orthorhombic TaSbO$_{4}$ [Pna2$_{1}$]
functional: DFT-r2SCAN
theoretical smallest valence-to-conduction band separation at the same k-point: 3.48 eV
theoretical SOC-corrected band gap: 3.40 eV
measured: band gap = 3.7 eV (powder, diffuse reflectance)

EuNi2Ge2 [I4/mmm]
functional: r²SCAN+U
avg. spin mag. moment per Eu (own + induced): 7.25 μ_B

rhombohedral intermetallic Hf$_{2}$V$_{3}$Ni [R$\bar{3}$m]
functional: DFT-r2SCAN
electron-phonon resistivity at 300 K: 64.0 μΩ·cm

trigonal MoTaSi$_{2}$C$_{4}$ [P3m1]
functional: DFT-r2SCAN
electronic DOS in a window of about ±0.2 eV centered on the Fermi energy: 0.397 states/eV per atom

monoclinic CuCdAlTe$_{3}$ (copper cadmium aluminum telluride) [Cm]
functional: r²SCAN+rVV10
work of adhesion to Ag(111) (r2SCAN+rVV10): 0.95 J/m2
r2SCAN+rVV10 wetting ratio with Ag(111): 0.40

TiRuRhGa [F-43m], holes
functional: r²SCAN+SOC
remark: The undoped crystal's own electrons and holes change the coefficient by 10 μV/K or more up to 10²⁰ per cm³ at 300 K, up to 10²⁰ at 600 K and up to 10²⁰ at 900 K, and the second set's often at heavier doping and lower temperature too. Those values, of which some even have their sign reversed, hang on the overlap, and on giving electrons and holes the same relaxation time. HSE06 gives these bands a gap of 0.09 eV
Seebeck coefficient (1e+18 cm⁻³ doping, 600 K): -24 uV/K
Seebeck coefficient (1e+19 cm⁻³ doping, 600 K): -22 uV/K
Seebeck coefficient (1e+20 cm⁻³ doping, 600 K): -1 uV/K
Seebeck coefficient (1e+21 cm⁻³ doping, 600 K): 40 uV/K

monoclinic intermetallic La$_{5}$Ga$_{2}$ [C2/c], (0 0 1) surface plane, 8.7 Å film
functional: DFT-HSE06
theoretical VBM–CBM gap: 0.00 eV

monoclinic ScLu$_{3}$N$_{2}$O$_{3}$ [Cm]
functional: DFT-PBEsol
longitudinal acoustic velocity (polycrystalline average): 5.054 km s⁻¹
isotropic aggregate V$_{S}$: 2.728 km s⁻¹
Debye temperature derived from elastic moduli: 377.6 K

cubic Sc$_{2}$O$_{3}$, N–vacancy complex (NO–VO)
functional: DFT-HSE06
remark: N_O–v_O(+6) may not be converged
pairing energy (Fermi level at the host's own trapped hole's level, energy cost of separating the pair): -1.53 eV

Zn2CoS3 [I-4m2], temperature: 300
functional: r²SCAN+rVV10
remark: without scattering by spins
largest principal value of the r2SCAN BTE lattice thermal conductivity tensor at 300 K: 36.90 W/m·K
isotropic average of the lattice thermal conductivity tensor at 300 K without isotopic disorder (phonon Boltzmann equation, r2SCAN meta-GGA): 37.66 W/m·K
BTE-calculated LTC along the a axis at 300 K using r2SCAN: 36.90 W/m·K
κ$_{L}$ along b at 300 K (r2SCAN, phonon BTE): 36.90 W/m·K
c-axis κ$_{lat}$ at 300 K from first-principles Boltzmann transport (r²SCAN): 28.81 W/m·K

orthorhombic La$_{2}$Te$_{2}$S [Cmc2$_{1}$]
functional: r²SCAN+SOC
900 K intrinsic carrier concentration: 2.6e+16 per cm³

rhombohedral SnS$_{2}$ (tin sulfide) [R$\bar{3}$m], Al dopant on a Sn site (AlSn), site 6c at 0 0 0.44
functional: r²SCAN+rVV10 with HSE06 band edges
charge-state transition level (0/−1) referenced to the VBM: 0.69 eV
charge-state transition level (0/−1) under the CBM: 1.58 eV

tetragonal Mg$_{3}$SrSiN$_{4}$ [I4$_{1}$/a]
functional: r²SCANh
unit cell dimension a: 11.494 Å
c lattice constant: 13.513 Å
measured: a = 11.495, c = 13.512 Å (293 K, diffraction)

monoclinic Y$_{6}$Sb$_{3}$PSe$_{2}$ [C2/m]
functional: r²SCAN+rVV10
V/N: 26.4 A^3/atom

CsScCl2F2 [P4/mmm]
functional: r²SCAN+rVV10
density-of-states mass of conduction electrons: 5.7 m0
effective density of states in the conduction band at 300 K: 3.5e+20 per cm³
splitting between the lowest and second-lowest conduction bands: 0.00 eV
hole mass: 2.8 m0
valence band DOS mass: 4.7 m0
effective density of states in the valence band at 300 K: 2.6e+20 per cm³

orthorhombic BaSr$_{2}$RuO$_{5}$ (barium strontium ruthenium oxide) [Immm]
functional: DFT-r2SCAN
nearest-neighbour bond length d(Ru–O): 1.96 Å
nearest-neighbour bond length d(Sr–O): 2.47 Å
nearest-neighbour bond length d(Ba–O): 2.92 Å